Simulation summary

compound	symmetry	case	method	remark	result	measured
Co4CuSe8	F-43m	-	PBEsol+DMFT	-	largest paramagnetic-state d-shell local moment at long times 0.098 μB; largest instantaneous d-electron local moment 1.356 μB; quasi-particle mass in units of the bare band mass 1.153	-
rhombohedral SrCaSeTe	R3m, no. 160	-	r2SCAN	-	me* 0.38 m0	-
orthorhombic TmAlGe	Cmcm, no. 63	-	r2SCAN	-	5d orbital population per Tm atom (occupied states) 2.2; mean energy of the filled thulium 5d states measured from the Fermi level -2.59 eV; 3p orbital population per Al atom (occupied states) 2.0; mean energy of the filled aluminum 3p states measured from the Fermi level -4.14 eV; 4s orbital population per Ge atom (occupied states) 1.3; mean energy of the filled germanium 4s states measured from the Fermi level -8.90 eV	-
monoclinic NaLi3U2Se6	C2/m, no. 12	-	r2SCAN	-	ρλ figure of merit along the worst transport axis 716 ×10⁻¹⁶ Ω m²; transport spin polarisation 100 %	-
monoclinic C13H9N3O	Cc, no. 9	-	r²SCAN+rVV10	-	electron DOS mass mde 4.4 m0; conduction-band effective DOS at 300 K 2.4e+20 cm^-3; spacing of the two lowest CBs 0.00 eV; valence-band hole effective mass 2.3 m0; hole density-of-states effective mass 6.5 m0; effective valence band density of states (300 K) 4.2e+20 cm^-3	-
X2-Y2SiO5	C2/c	-	r2SCAN	-	pressure derivative of the band gap 55.5 meV/GPa; calculated volume deformation potential of the band gap aV -5.36 eV; calculated derivative of the smallest direct gap with respect to ln V -5.46 eV; bulk modulus of elasticity 96.5 GPa	bulk modulus = 108 GPa (polycrystal, impulse excitation)
o-MoRuP	-	-	r2SCAN	-	antiferromagnetic ordering temperature 126 K; molecular-field ordering temperature 183 K; paramagnetic Curie–Weiss temperature 120 K; magnon bandwidth 195 meV; highest magnon speed 27 km s⁻¹	-
cubic Ti4Tc2O	Fd-3m, no. 227	-	r2SCAN	-	mean atomic volume 13.9 Å³/atom	-
Hf4SbAs2P	P-6m2	-	r2SCAN	-	N(E) within ~0.2 eV of EF 0.244 states/eV per atom	-
As substituting for Si at the Si(111)/SiO2 interface (abrupt model)	-	at a coverage of 0.65 × 10¹⁴ atoms cm⁻²	r2SCAN	an idealized interface; this method failed its lab check	energy change on moving the impurity from bulk silicon to the interface -0.22 eV	-
tetragonal SrZn2Ga6	P4/mmm, no. 123	-	r2SCAN	-	hyperbolic spectral bandwidth Δ(ħω) 0.27 eV; mean imaginary dielectric constant ε₂ due to interband transitions at wavelengths of 800 to 2500 nm 46	-
RbPt(SO4)2	P-1	-	HSE06	-	calculated Eg 1.71 eV	-
monoclinic Mg2Cd2STe3	Cm, no. 8	under 1.5 GPa	r2SCAN	-	lowest ω_opt(Γ) (< 0 if imaginary) 31.52 cm-1; average high-frequency dielectric constant 5.774; n∞ (orientational average) 2.403	-
monoclinic C9H10P2	P21, no. 4	-	HSE06+D3	-	calculated Eg 4.09 eV	-
monoclinic BaMgAg2Al	C2, no. 5	-	PET-OMAD-S (machine-learned potential)	-	K0 45 GPa	-
hexagonal AuAlS2	P63/mmc, no. 194	-	r2SCAN	-	rms vibrational amplitude of gold along a single axis at T = 0 K 0.040 angstrom; rms vibrational amplitude of aluminum along a single axis at T = 0 K 0.051 angstrom; rms vibrational amplitude of sulfur along a single axis at T = 0 K 0.046 angstrom	-